YAgNiF6 [#163]
functional: r2SCAN+U
remark: has imaginary modes; without LO-TO splitting
highest zone-center phonon frequency: 462 cm⁻¹

HfTi3As2 [#107]
functional: r2SCAN meta-GGA
remark: −3.05 eV on another face
adsorption energy of F by r2SCAN: -2.798 eV

C49 TiSi2 [#63]
functional: r2SCAN meta-GGA
volume: 14.2 Å³ per atom
measured: TiSi2 (Fddd): volume = 14.14 Å³/atom (diffraction)

Dy2ZnS4 [#62], Dy_i center
functional: r2SCAN with HSE06 band edges
remark: further charges may be stable
zero phonon line (hole capture at charge +2): 2.12 eV
relaxation energy (hole capture at charge +2): 0.40 eV
mean phonon energy (hole capture at charge +2): 28 meV
lower bound on the Huang Rhys factor (hole capture at charge +2): 14.1
classical barrier to nonradiative capture (hole capture at charge +2): 1.84 eV
emission peak if radiative (hole capture at charge +2): 1.72 eV

BaIn2Se4 [#70], Mg_In center, Wyckoff position 32h (0.09, 0.3, 0.25)
functional: r2SCAN+rVV10 with HSE06 band edges
remark: further charges may be stable
transition level above valence band (0/-1): 0.56 eV
transition level below conduction band (0/-1): 2.11 eV

Zr3Cu4Si2 [P-62m]
functional: r2SCAN meta-GGA
reflectance (450 nm): 52 %
reflectance (550 nm): 51 %
reflectance (633 nm): 53 %
reflectance (650 nm): 53 %

Mg4HgSe2Te3 [#44], in the Mg4MnSe2Te3 lattice
functional: HSE06 hybrid DFT
calculated smallest direct gap: 1.995 eV

Cd2Sn3O8 [#12], temperature: 900, bands: hse06, carriers: electrons, doping: 19
functional: strained cells' levels (r2SCAN, without spin-orbit coupling)
electrons' deformation potential: 5.2 eV